Simulation summary

rhombohedral Co$_{3}$Ni$_{3}$Pt$_{2}$ in R$\bar{3}$m by DFT-r2SCAN -> calculated band gap E$_{g}$ 0.0 eV
monoclinic ordered Ge$_{0.25}$Si$_{0.75}$C in Cm, shear strain of +4.5% between the [001] and [010] directions by DFT-PBE -> calculated band gap E$_{g}$ 1.9 eV
orthorhombic WICl$_{2}$ in Amm2 by DFT-HSE06 -> magnetization M 0.0 μB per atom
tetragonal HfTa$_{3}$C$_{4}$ in P4/mmm by DFT-r2SCAN -> softest optical mode frequency at q = 0 (negative if unstable) 116.6 cm^-1
rutile-type iron(II) fluoride, transition: Néel by r²SCAN+U fit to orders -> Curie-Weiss temperature from energy mapping -73 K, magnon bandwidth from energy mapping 11 meV, magnon speed from a fit to the energies of magnetic configurations 3.3 km/s [expt.: Curie-Weiss temperature = -117 K (rutile, Curie-Weiss fit above about 100 K), highest magnon energy = 9.79 meV (by inelastic neutron scattering)]
antifluorite magnesium silicide by PBEsol+D3(BJ) -> volume 21 Å3/atom [expt.: volume = 21.22 Å³/atom (diffraction)]
trigonal Ca$_{2}$ScS$_{3}$ in P$\bar{3}$m1 by DFT-r2SCAN -> optical transmission window width above the lowest-energy plasmon 0.00 eV, width of the spectral range with hyperbolic behavior 0.62 eV, chroma C* 30, CIELAB L* 31, CIELAB a* 25, b* -16
CoAgAl3 in P3m1 by MACE-MPA-0 (machine-learned potential) -> G$_{VRH}$ 63.88 GPa, Young's modulus (Voigt–Reuss–Hill average) 163.1 GPa, C$_{11}$ 193.3 GPa, C$_{12}$ 78.36 GPa, C$_{13}$ 76.67 GPa, C$_{33}$ 254.6 GPa
antiperovskite Co$_{3}$SnN, double counting: fixed, kelvin: 600 by PBEsol+DMFT at 600 K with a fixed double counting -> magnetic-ion contribution to the states at the poorer edge of the DMFT gap (0 if there is no gap or a wide band sets it) 0.0 %, average long-lived magnetic moment of the Co atoms from DMFT 0.4 Bohr magnetons
ordered Hf$_{0.5}$Zr$_{0.5}$O$_{2}$ in P$\bar{4}$m2, +1% [100] uniaxial strain by PET-OMAD-S (machine-learned potential) -> E$_{strained}$ − E$_{unstrained}$ 0.813 meV per atom, uniaxial stress σ (positive in tension) 2.389 GPa
AgSbSBr2 in Cmcm by optB86b-vdW -> density 5.52 g/cm^3, decomposition energy ΔE$_{d}$ (compound minus competing phases) 14 meV per atom
hexagonal SrBeSi in P$\bar{6}$m2 by DFT-r2SCAN -> volume 22 Å3/atom
cubic indium(I) iodide (InI) in Fm$\bar{3}$m by DFT-r2SCAN -> enthalpy of formation -0.5 eV/atom [expt.: InI (Cmcm): formation enthalpy = -27.8 kcal/mol, or -0.603 eV/atom (298 K)]
Na3W4O13 in I4/mmm, no spin by r²SCAN+U -> density 6.94 g/cm^3, total density of states (TDOS) at E$_{F}$ 0.058 per eV per atom
orthorhombic La$_{3}$B$_{2}$N$_{4}$ in Immm by DFT-r2SCAN -> volume 14 Å3/atom
trigonal ordered Ge$_{0.25}$Si$_{0.75}$ in P3m1, -0.5% [0001] uniaxial strain by DFT-r2SCAN -> volume 21 Å3/atom
purple plague (AuAl$_{2}$) in Fm$\bar{3}$m, keeping the AuGa$_{2}$ lattice by PBE+D3 -> average DOS within approximately ±0.2 eV of the Fermi level 0.309 states/eV per atom, ⟨v$_{F}$⟩ 10.87 10⁵ m/s
tetragonal ordered Ba$_{0.5}$Sr$_{0.5}$Cu$_{2}$O$_{2}$ in I$\bar{4}$m2 by an independent-particle absorption spectrum (r²SCAN, shifted to HSE06's gap) -> refractive-index anisotropy at 589 nm 0.058, refractive index at a wavelength of 589 nm 2.36, calculated offset of the absorption edge above E$_{g}$ 0.19 eV
Au3Pd in Pm-3m, on the lattice of Au3Cu by PET-OMAD-S (machine-learned potential) -> B$_{0}$ 211 GPa
trigonal TiRu$_{3}$Nb$_{2}$ in P$\bar{3}$m1 by DFT-PBEsol -> average DOS within approximately ±0.2 eV of the Fermi level 1.171 states/eV per atom, C$_{11}$ 321.0 GPa, C$_{12}$ 225.3 GPa, C$_{13}$ 197.2 GPa, C$_{33}$ 348.2 GPa, C$_{44}$ 25.42 GPa
monoclinic Li$_{3}$Mn$_{4}$O$_{8}$ in C2/m by r²SCAN+U (remark: the magnetic order is undecided) -> largest atom-resolved magnetic moment 3.32 Bohr magnetons, μ_0M_s 0.00 T, FM stabilisation energy against the most favourable competing order -31 meV per magnetic atom
CrB2O4 in P21/c, double counting: following, kelvin: 600 by PBEsol+DMFT at 600 K, paramagnetic -> calculated energy gap of the paramagnetic state from dynamical mean-field theory 3.0 eV, largest dynamically screened local magnetic moment along a single axis in the paramagnetic phase (DMFT) 3.9 Bohr magnetons, maximum DMFT instantaneous local moment √⟨m_z²⟩ 3.97 Bohr magnetons
rhombohedral ordered Hf$_{0.5}$Ti$_{0.5}$N in R3m by DFT-r2SCAN -> resistivity–mean free path product in the basal plane 12.99 10⁻¹⁶ Ω m², c-axis resistivity scaling figure of merit (ρ$_{0λ}$) 13.66 10⁻¹⁶ Ω m²
GaIn$_{3}$As$_{3}$Sb at a strain of −1.2% by HSE with spin-orbit coupling, exact exchange interpolated by composition -> lowest X- or L-valley energy relative to the Γ conduction-band minimum 0.527 eV